compound & space group & case & functional & remark & volume [Å³/atom] & experiment \\
\hline
SrPbCu$_2$O$_2$S$_2$ & P3m1 & - & optPBE-vdW & - & 19.0 & - \\
Cs$_2$Sb$_3$ & Fmmm & - & r2SCAN+rVV10 & - & 47.1 & - \\
AlBN2 & R3m & at 3 GPa & LAK & - & 8.2 & - \\
ZnV$_2$O$_6$ & Amm2 & - & DFT (PBEsol) & - & 14.9 & ZnV2O6 (C2): volume 11.07 Å³/atom (diffraction) \\
Pd$_4$Cu$_4$Ag & P-1 & - & DFT (r2SCAN) & - & 13.8 & - \\
Mo$_3$S$_3$Se$_2$Te & P3m1 & under uniaxial strain of -0.8% in the [1-100] direction & r2SCAN+D3(BJ) & - & 19.8 & - \\
2H-WSe$_2$ & P6$_3$/mmc & - & r2SCAN+D4 & - & 20.8 & volume 20.15 Å³/atom (diffraction) \\
TiRhAgSn & F-43m & - & MS1 & - & 16.6 & - \\
Rb3U3Ge2O13 & P-62c & - & r2SCAN+U & - & 16.9 & volume 16.68 Å³/atom (293 K, diffraction) \\
NaErF$_4$ & I4$_1$/amd & - & PBE0 & - & 12.9 & - \\
CuAgIn$_2$Se$_2$Te$_2$ & P1 & - & hybrid DFT (HSE06) & - & 29.3 & - \\
TaTi & P4/mmm & (3,3) superlattice & EAM (force field) & doubtful: it relaxed to a cell whose proportions differ from the given one's by over 8% & 18.0 & - \\
Nb$_3$As$_2$Te$_2$ & R3m & - & optB86b-vdW & - & 21.3 & - \\
cubic Ag$_2$MoO$_4$ & - & - & vdW-DF3-opt2 & - & 14.3 & volume 14.45 Å³/atom (298 K, diffraction) \\
Ba$_3$Sr$_9$Bi$_4$Br$_{12}$ & Pmmm & - & DFT (r2SCAN) & - & 40.7 & - \\
LaNiZnGe$_2$ & P4/nmm & - & DFT (r2SCAN) & - & 18.2 & - \\
C$_5$H$_8$O$_3$ & C2/c & - & r2SCAN+rVV10 & - & 8.2 & volume 8.71 Å³/atom (100 K, diffraction) \\
Ca$_2$HfSe$_4$ & P2$_1$/m & - & DFT (r2SCAN) & - & 28.5 & - \\
AuIn3P2Te2 & P-4m2 & - & PBEsol+D3(BJ) & - & 28.0 & - \\
SmOF & Pnma & - & DFT (r2SCAN) & - & 13.2 & - \\
Ni$_2$PtIn & I4/mmm & - & DFT (r2SCAN) & - & 13.9 & - \\
CuBS$_2$ & C222 & - & DFT (r2SCAN) & - & 14.1 & - \\
SnSi3O8 & Cmmm & - & PET-OMAD-S (machine-learned potential) & - & 8.9 & - \\
Y$_2$Mo$_4$O$_{15}$ & P2$_1$/c & - & hybrid DFT (HSE06) & - & 16.2 & volume 15.79 Å³/atom (293 K, diffraction) \\